Computed values

r2SCAN predicts that Fe2NbSn (space group Fm-3m) has a max. atomic-sphere spin moment ms of 2.14 Bohr magnetons.

r2SCAN predicts that CrNiPt₂ (space group I4/mmm, No. 139) has a max. atomic-sphere spin moment ms of 2.96 Bohr magnetons.

r2SCAN gives Mn2Cu5Au5 (space group C2/m) a max. atomic-sphere spin moment ms of 4.16 Bohr magnetons.

r2SCAN+U predicts that MnH₂P₂O₇ (space group C2/c, No. 15) has a max. atomic-sphere spin moment ms of 4.21 Bohr magnetons and an energy of the lowest competing magnetic order relative to the lowest altermagnetic order of -0.3 meV per magnetic atom.

r2SCAN predicts that Mg₂RhPt₉ (space group P4/mmm, No. 123) has a max. atomic-sphere spin moment ms of 0.99 Bohr magnetons.

r2SCAN+U predicts that Sr₂CrO₃Cl (space group P4/nmm, No. 129) has a max. atomic-sphere spin moment ms of 2.28 Bohr magnetons.

r2SCAN gives Ca₃Fe₄Ga₄ (space group I-43m, No. 217) a max. atomic-sphere spin moment ms of 2.64 Bohr magnetons and an energy of the lowest competing magnetic order relative to the lowest altermagnetic order of -149 meV per magnetic atom.

r2SCAN gives Y₃Sn₂ (space group P4/mbm, No. 127) a max. atomic-sphere spin moment ms of 0.08 Bohr magnetons.

r2SCAN+rVV10 predicts that CrMo2Te2Se4 (space group Pc) has a max. atomic-sphere spin moment ms of 2.83 Bohr magnetons.

r2SCAN+U gives TiTa₂O₆ (space group P4₂/mnm, No. 136) a max. atomic-sphere spin moment ms of 1.15 Bohr magnetons and an energy of the lowest competing magnetic order relative to the lowest altermagnetic order of -21 meV per magnetic atom.

r2SCAN+U predicts that LaCoF₇ (space group P2₁/c, No. 14) has a max. atomic-sphere spin moment ms of 0.89 Bohr magnetons and an energy of the lowest competing magnetic order relative to the lowest altermagnetic order of -0.3 meV per magnetic atom.

r2SCAN+U gives BaCaCuF6 (space group Imma) a max. atomic-sphere spin moment ms of 0.81 Bohr magnetons, an average spin splitting in the highest 1 eV of occupied states of 0.016 eV, a mean spin splitting ⟨ΔEs⟩ of the empty bands (lowest 1 eV) of 0.012 eV and an energy of the lowest competing magnetic order relative to the lowest altermagnetic order of 0.1 meV per magnetic atom.

r2SCAN predicts that TaFeIrZn (space group F-43m, No. 216) has a max. atomic-sphere spin moment ms of 2.37 Bohr magnetons.

r2SCAN+U gives Sr3Fe2VO9 (space group P-3m1) a max. atomic-sphere spin moment ms of 3.70 Bohr magnetons.

r2SCAN+U predicts that Li₂NiMn₂O₆ (space group Cmce, No. 64) has a max. atomic-sphere spin moment ms of 2.62 Bohr magnetons, an average spin splitting in the highest 1 eV of occupied states of 0.004 eV, a mean spin splitting ⟨ΔEs⟩ of the empty bands (lowest 1 eV) of 0.003 eV and an energy of the lowest competing magnetic order relative to the lowest altermagnetic order of 0.0 meV per magnetic atom.

r2SCAN+rVV10 predicts that Tl₂BiPuS₄ (space group P2/m, No. 10) has a max. atomic-sphere spin moment ms of 4.72 Bohr magnetons.

r2SCAN gives WCr5Ir6 (space group P2/m) a max. atomic-sphere spin moment ms of 2.73 Bohr magnetons.

r2SCAN gives ZrMn₆GaSn₅ (space group P-6m2, No. 187) a max. atomic-sphere spin moment ms of 3.52 Bohr magnetons and an energy of the lowest competing magnetic order relative to the lowest altermagnetic order of -29 meV per magnetic atom.

r2SCAN+U gives tetragonal La₂CoO₄ (space group I4/mmm, No. 139) a max. atomic-sphere spin moment ms of 2.44 Bohr magnetons. In experiments on La2CoO4 (Cmce), the ordered moment is 2.9 μB (for Co).

r2SCAN+U predicts that Sr₂NiMoO₆ (space group P2₁/c, No. 14) has a max. atomic-sphere spin moment ms of 1.70 Bohr magnetons and an energy of the lowest competing magnetic order relative to the lowest altermagnetic order of -14 meV per magnetic atom. In the lab, Sr2NiMoO6 (I4/m) shows an ordered moment of 1.88 μB (for Ni, 20 K, neutron powder diffraction).

r2SCAN+U gives CaLaFeSnO6 (space group Pc) a max. atomic-sphere spin moment ms of 4.01 Bohr magnetons and an energy of the lowest competing magnetic order relative to the lowest altermagnetic order of -1.0 meV per magnetic atom.

r2SCAN gives Ti₂Ge (space group Pnma, No. 62) a max. atomic-sphere spin moment ms of 0.47 Bohr magnetons and an energy of the lowest competing magnetic order relative to the lowest altermagnetic order of -3.2 meV per magnetic atom.

r2SCAN predicts that Ba3AgSb2O9 (space group P-3m1) has a max. atomic-sphere spin moment ms of 0.45 Bohr magnetons.

r2SCAN gives FeRh₃Ir₁₂ (space group P4/mmm, No. 123) a max. atomic-sphere spin moment ms of 3.21 Bohr magnetons.